Co3Pd intermetallic (P-6m2, No. 187) / PBEsol+DMFT / electronic specific-heat coefficient γ 85.52 mJ/(mol K²)
Hf3V2C3N2 (I4/mmm) / PBEsol+DMFT / electronic specific-heat coefficient γ 15.21 mJ/(mol K²)
Pt5GaP (P4/mmm) / r²SCAN / E_above_hull 0.0 meV atom⁻¹ / E_coh 5.44 eV atom⁻¹ / density of states at the Fermi level 0.14 per eV per atom / γ_bare 2.31 mJ/(mol K²) / ρ 16.94 g/cm³ / SOC-corrected formation energy -0.454 eV atom⁻¹
strontium silver fluoride (SrAgF5) (C2/c, No. 15) / r²SCAN / vib. entropy (50 K) 26.6 J/(mol K) / vib. entropy (100 K) 74.2 J/(mol K) / vib. entropy (200 K) 154.7 J/(mol K) / vib. entropy (298 K) 213.5 J/(mol K) / vib. entropy (600 K) 327.6 J/(mol K) / vib. entropy (1000 K) 415.1 J/(mol K)
Sc3Ni6ZnIn2 intermetallic (Immm, No. 71) / PBEsol+DMFT / electronic specific-heat coefficient γ 22.08 mJ/(mol K²)
barium silver chloride (BaAg6Cl12) (R-3, No. 148) / r2SCAN+rVV10 / E_above_hull 27 meV atom⁻¹ / E_coh 2.92 eV atom⁻¹ / density of states at the Fermi level 0.65 per eV per atom / γ_bare 29.1 mJ/(mol K²) / ρ 4.47 g/cm³
calcium gallium silicide (CaGaSi) (P63/mmc, No. 194) / r²SCAN / E_above_hull 2 meV atom⁻¹ / E_coh 3.73 eV atom⁻¹ / density of states at the Fermi level 0.32 per eV per atom / γ_bare 2.25 mJ/(mol K²) / ρ 3.56 g/cm³ [expt.: CaGaSi (phase not stated): Sommerfeld coefficient 3.9 mJ/(mol K²)]
cobalt magnesium germanide (CoMgGe) (P4/nmm, No. 129), in the unit cell of CoGaGe / PBEsol+DMFT / electronic specific-heat coefficient γ 6.594 mJ/(mol K²)
iron nitride (Fe3N) (P6322, No. 182) / PBEsol+DMFT / electronic specific-heat coefficient γ 53.08 mJ/(mol K²)
Ag1 Al3 Ni1 Pt1 Zr3 (P-62m, No. 189) / PBEsol+DMFT / electronic specific-heat coefficient γ 7.326 mJ/(mol K²)
platinum iridium bromide (PtIrBr7) (P21/c, No. 14) / PET-MAD, harmonic, on a structure that the potential relaxed and DFT didn't / upper edge divided by lower edge of the lowest-frequency gap in the phonon spectrum computed with a machine-learning force field (1 without a gap) 1.19 / zero-point energy from a machine-learned potential 24.6 meV atom⁻¹ / S_vib (298 K, MLIP) 370.8 J/(mol K)
Sc3Fe7Al2 intermetallic (R-3m, No. 166) / r²SCAN / E_above_hull 25 meV atom⁻¹ / E_coh 4.54 eV atom⁻¹ / density of states at the Fermi level 0.57 per eV per atom / γ_bare 16.0 mJ/(mol K²) / ρ 5.48 g/cm³
PdPtAuSn intermetallic (I-4m2, No. 119) / r²SCAN / E_above_hull 99 meV atom⁻¹ / E_coh 4.41 eV atom⁻¹ / density of states at the Fermi level 0.52 per eV per atom / γ_bare 4.92 mJ/(mol K²) / ρ 15.15 g/cm³ / SOC-corrected formation energy -0.279 eV atom⁻¹
ZrTiNb4Cd2 intermetallic (P-4m2, No. 115), superlattice, 1/1 stacking / PBEsol+DMFT / electronic specific-heat coefficient γ 31.104 mJ/(mol K²)
α-TiPt, biaxially strained by +1% in the (001) plane / PBEsol+DMFT / electronic specific-heat coefficient γ 6.036 mJ/(mol K²)
La5GaSn2 intermetallic (I4/mcm, No. 140) / r²SCAN / E_above_hull 5 meV atom⁻¹ / E_coh 4.37 eV atom⁻¹ / density of states at the Fermi level 0.79 per eV per atom / γ_bare 14.88 mJ/(mol K²) / ρ 6.38 g/cm³ / SOC-corrected formation energy -0.744 eV atom⁻¹
Cr1 La1 O6 Se1 (P-31c, No. 163) / r2SCAN+U / heat capacity Cv at 50 K 24.3 J/(mol K) / heat capacity Cv at 100 K 59.4 J/(mol K) / heat capacity Cv at 200 K 123.3 J/(mol K) / heat capacity Cv at 298 K 162.9 J/(mol K) / heat capacity Cv at 600 K 205.2 J/(mol K) / heat capacity Cv at 1000 K 216.9 J/(mol K)
bismuth titanium selenide (BiTiSe2) (P2/c, No. 13) / r²SCAN / E_above_hull 70 meV atom⁻¹ / E_coh 3.91 eV atom⁻¹ / density of states at the Fermi level 0.50 per eV per atom / γ_bare 4.68 mJ/(mol K²) / ρ 6.94 g/cm³ / SOC-corrected formation energy -0.911 eV atom⁻¹
2H-MoS2 / r2SCAN+rVV10 / average atomic volume at 300 K 18.22 Å³ per atom / density at 300 K 4.86 g/cm³ / static bulk modulus 40 GPa / bulk modulus at 0 K 39 GPa / bulk modulus at 300 K 37 GPa / Cp(300 K) 62.7 J/(mol K) [expt.: volume 17.86 Å³/atom (diffraction), density 4.998 g/cm³ (molybdenite, 299 K), bulk modulus 53.4 GPa, heat capacity 15.19 cal/(mol K) (293 K)]
MgZn11Al intermetallic (C2/m, No. 12) / r²SCAN / E_above_hull 50 meV atom⁻¹ / E_coh 1.65 eV atom⁻¹ / density of states at the Fermi level 0.25 per eV per atom / γ_bare 7.8 mJ/(mol K²) / ρ 6.48 g/cm³
PdAg3Au8 (P-1) / r²SCAN / E_above_hull 3 meV atom⁻¹ / E_coh 3.42 eV atom⁻¹ / density of states at the Fermi level 0.26 per eV per atom / γ_bare 7.4 mJ/(mol K²) / ρ 16.13 g/cm³ / SOC-corrected formation energy -0.077 eV atom⁻¹
CoNi3Cu2 intermetallic (Pmn21, No. 31), (100) surface plane, slab thickness = 3.7 Å / PBEsol+DMFT / electronic specific-heat coefficient γ 152.70 mJ/(mol K²)
potassium platinum arsenide (K2PtAs2) (Cmcm, No. 63) / r2SCAN, harmonic / r2SCAN first phonon gap ω_top/ω_bottom (no gap = 1) 1.32 / r2SCAN ZPE 21.7 meV atom⁻¹ / r2SCAN vibrational entropy at 298 K 220.5 J/(mol K)
Dion–Jacobson CsBiNb2O7 / r²SCAN / heat capacity Cv at 50 K 56 J/(mol K) / heat capacity Cv at 100 K 113 J/(mol K) / heat capacity Cv at 200 K 184 J/(mol K) / heat capacity Cv at 298 K 219 J/(mol K) / heat capacity Cv at 600 K 256 J/(mol K) / heat capacity Cv at 1000 K 267 J/(mol K)